{"compound": "Fe2Pd3Pt", "space_group": "Cmcm, no. 63", "method": "DFT-r2SCAN", "volume [Å³ per atom]": 14}
{"compound": "CrBrF6", "space_group": "P21, no. 4", "method": "r2SCAN+rVV10", "volume [Å³ per atom]": 14}
{"compound": "Nb4OTe9I4", "space_group": "C2/c, no. 15", "method": "r2SCAN+rVV10", "volume [Å³ per atom]": 33}
{"compound": "BaSrAgB2S6", "space_group": "Cm, no. 8", "method": "PET-OMAD-S (machine-learned potential)", "volume [Å³ per atom]": 21}
{"compound": "elemental nitrogen", "space_group": "P63/mmc, no. 194", "system": "under 1 GPa pressure", "method": "r2SCAN+D3(BJ)", "volume [Å³ per atom]": 17}
{"compound": "Ti2In", "space_group": "P63/mmc, no. 194", "method": "HISS", "volume [Å³ per atom]": 18}
{"compound": "Pd5Pt2Ga3", "space_group": "C2/m, no. 12", "method": "DFT-r2SCAN", "volume [Å³ per atom]": 15}
{"compound": "La3Pt4P4", "space_group": "Immm, no. 71", "method": "DFT-r2SCAN", "volume [Å³ per atom]": 20}
{"compound": "CsKZrF6", "space_group": "P312, no. 149", "method": "rev-vdW-DF2", "volume [Å³ per atom]": 23}
{"compound": "CsHgBr3", "space_group": "Pm-3m, no. 221", "expt.": "volume 38.42 Å³/atom (diffraction)", "method": "r2SCAN+rVV10", "volume [Å³ per atom]": 34}
{"compound": "HfSc5Ru4Ga2", "space_group": "I4/mmm, no. 139", "method": "OFR2", "volume [Å³ per atom]": 17}
{"compound": "CuFe4AlS8", "space_group": "P-4, no. 81", "method": "DFT-r2SCAN", "volume [Å³ per atom]": 20}
{"compound": "NbNiIrPt", "space_group": "Pmmm", "method": "r2SCAN+rVV10", "volume [Å³ per atom]": 14}
{"compound": "CaLaPt5Ge2", "space_group": "P4/mmm, no. 123", "method": "DFT-r2SCAN", "volume [Å³ per atom]": 19}
{"compound": "Pb2CdBeTe4", "space_group": "P3m1, no. 156", "method": "DFT-HSE06", "volume [Å³ per atom]": 37}
{"compound": "Nb3Al3N", "space_group": "Fd-3m, no. 227", "method": "DFT-r2SCAN", "volume [Å³ per atom]": 14}
{"compound": "Mo2TaNbC4", "space_group": "Pmmm, no. 47", "method": "DFT-PBEsol", "volume [Å³ per atom]": 11}
{"compound": "SbNbO4", "space_group": "Cmc21, no. 36", "system": "-0.8% isotropic strain within the (001) plane", "expt.": "unstrained SbNbO4 (Pna21): volume 13.47 Å³/atom (diffraction)", "method": "DFT-HSE06", "volume [Å³ per atom]": 14}
{"compound": "Co2NiCu", "space_group": "P21/m, no. 11", "system": "+3% [100] uniaxial strain", "method": "DFT-r2SCAN", "volume [Å³ per atom]": 11}
{"compound": "Rb2ZnNiF6", "space_group": "Fm-3m, no. 225", "method": "r2SCAN+U", "volume [Å³ per atom]": 14}
{"compound": "Pd8Ag", "space_group": "I4/mmm, no. 139", "method": "DFT-PBEsol", "volume [Å³ per atom]": 15}
{"compound": "Hf3TaC2As2", "space_group": "P3m1, no. 156", "method": "DFT-r2SCAN", "volume [Å³ per atom]": 15}
{"compound": "Ni2Cu4InSb", "space_group": "P-4m2, no. 115", "method": "r2SCAN+rVV10", "volume [Å³ per atom]": 13}
{"compound": "Ga2STe2", "space_group": "Imm2", "method": "DFT-r2SCAN", "volume [Å³ per atom]": 29}